{"compound": "CaV₂O₆", "space_group": "C2/m", "system": "vanadium on the calcium site", "method": "r2SCAN with HSE06 band edges", "ZPL (e⁻ capture at q = +2) [eV]": 2.43, "dFC (electron capture, initial charge state +2) [eV]": 0.50, "mean energy of the phonons coupled to electron capture by a center of charge +2 [meV]": 78, "lower bound on the HR factor for electron capture at charge +2": 6.4, "classical barrier height Eb for radiationless electron capture at defect charge +2 [eV]": 1.87, "luminescence peak if a centre of charge +2 captures an electron radiatively [eV]": 1.93}
{"compound": "SrCu₄P₂", "space_group": "R3̄m", "method": "r2SCAN", "mean Bader atomic volume of strontium [Å3]": 18.2, "mean Bader atomic volume of copper [Å3]": 12.4, "mean Bader atomic volume of phosphorus [Å3]": 20.8}
{"compound": "AlTaW₄", "space_group": "Cmmm", "method": "RPA@r2SCAN", "heat of formation [eV/atom]": 0.04}
{"compound": "Ba₂MnTaO₆ (110) surface", "space_group": "I4/mmm", "system": "top layer Ba₂O₂, then MnTaO₄, from the bulk band edges", "method": "HSE06", "surface EA [eV]": 0.93}
{"compound": "LaOS", "space_group": "Cmce", "method": "GW (G0W0@r2SCAN)", "computed smallest direct band-gap energy Eg,dir [eV]": 3.62, "quasiparticle weight at the valence band maximum": 0.78, "CBM quasiparticle weight Z": 0.80, "computed Eg^SOC [eV]": 3.06, "computed smallest direct gap including spin–orbit coupling (SOC) [eV]": 3.63, "experimental value": "band gap 2.56 eV (powder, diffuse reflectance)"}
{"compound": "stibnite-type Bi₂S₃", "method": "r2SCAN+D4, without spin-orbit coupling", "CBM effective mass [m_0]": 0.51, "experimental value": "electron mass 0.76 m_e (polycrystal, 3.4e+19 carriers per cm³, 295 K)"}
{"compound": "C12H6MnN2O4", "space_group": "C2/c", "method": "HSE06", "computed bandgap [eV]": 2.71}
{"compound": "Cu₂B₂SeS₃", "space_group": "C2", "method": "r2SCAN", "root-mean-square displacement of Cu along one axis at 0 K [Å]": 0.048, "root-mean-square displacement of B along one axis at 0 K [Å]": 0.058, "root-mean-square displacement of Se along one axis at 0 K [Å]": 0.037, "root-mean-square displacement of S along one axis at 0 K [Å]": 0.044}
{"compound": "VCuZn", "space_group": "I4mm", "method": "r2SCAN", "wavelength of the dip in R(λ) [nm]": 400, "R at the reflectance dip [%]": 49}
{"compound": "MoSeTe on PtSTe", "method": "HSE06 with r2SCAN's spin-orbit shift", "computed band gap Eg of PtSTe [eV]": 1.23, "computed band gap Eg of MoSeTe [eV]": 1.59}
{"compound": "Heusler TiMnCo₂", "method": "r2SCAN", "partial DOS of Ti 3d states at EF per eV and Ti atom": 0.42, "partial DOS of Mn 3d states at EF per eV and Mn atom": 0.26, "partial DOS of Co 3d states at EF per eV and Co atom": 0.13}
{"compound": "AgBi₃O₂(PO₄)₂", "space_group": "P1", "system": "substitutional strontium on the silver site (Sr(Ag))", "method": "r2SCAN with HSE06 band edges", "unpaired-electron count n_unp at a net charge of +1": 0.00, "unpaired-electron count n_unp at a net charge of 0": 1, "unpaired-electron count n_unp at a net charge of -1": 0.00}
{"compound": "C₂₈H₃₆O₂S₄Si₂", "space_group": "P1̄", "method": "r2SCAN+rVV10 shifted to the HSE06 gap", "refractive index (589 nm, 43° from c)": 1.29, "refractive index (589 nm, 47° from c)": 1.53, "refractive index at 589 nm for light polarized at 12° to b": 2.13}
{"compound": "MnSnWO6", "space_group": "P-31c", "method": "r2SCAN+U", "dE_g/dP [meV/GPa]": -53.8, "computed slope of Eg versus the natural logarithm of volume [eV]": 6.13, "computed aV (lowest direct gap) [eV]": 6.76, "relative change in magnetic moment per unit volumetric strain, (dM/M)/(dV/V)": 0.11, "incompressibility K [GPa]": 114}
{"compound": "film of Pd₂Si on GaP(100)", "method": "r2SCAN", "interfacial energy σ [J m-2]": 1.05}
{"compound": "NbRuPtZn", "space_group": "I4̄m2", "method": "r2SCAN", "4d orbital population per Nb atom (occupied states)": 4.2, "band center ε_4d − EF of occupied Nb states [eV]": -3.18, "4d orbital population per Ru atom (occupied states)": 7.5, "band center ε_4d − EF of occupied Ru states [eV]": -2.32, "5d orbital population per Pt atom (occupied states)": 8.9, "band center ε_5d − EF of occupied Pt states [eV]": -4.18}
{"compound": "TiPt12Zn3", "space_group": "P4/mmm", "method": "r2SCAN", "DOS(EF) (with SOC) [per eV per atom]": 0.81, "cohesive energy including spin-orbit coupling [eV/atom]": 4.93}
{"compound": "HfZrO₄", "space_group": "Pc", "system": "vacancy on the hafnium sublattice (V(Hf)), modeled as an ordered alloy", "method": "HSE06", "remark": "the host may rearrange around v_Hf(-1); v_Hf can rearrange into a lower defect", "total spin moment for q = -1 [μB]": 1}
{"compound": "Ag₇AuAl₈O₁₆", "space_group": "P6̄m2", "method": "DD-r2SCANH with spin-orbit coupling", "computed bandgap [eV]": 2.86}
{"compound": "Ta3In", "space_group": "P4/mmm", "system": "+2.4% biaxial strain in the (100) plane, other dimensions held", "method": "PBEsol", "lowest zone-center optical phonon frequency (negative if imaginary) [cm^-1]": 99.47}
{"compound": "TmCuGe", "space_group": "P63/mmc", "method": "r2SCAN", "wavelength of the dip in R(λ) [nm]": 720, "R at the reflectance dip [%]": 56}
{"compound": "Mn₃B₄", "space_group": "Immm", "method": "r2SCAN", "average QTAIM charge of Mn [e]": 0.81, "average QTAIM charge of B [e]": -0.61}
{"compound": "MnRu₂Li", "space_group": "Fm3̄m", "method": "r2SCAN", "remark": "not the ground state; doubtful", "heat of formation [eV/atom]": 0.17}
{"compound": "double perovskite Cs₂NaFeCl₆", "space_group": "Fm3̄m", "method": "LAK", "net magnetic moment μ [Bohr magnetons per atom]": 0.50}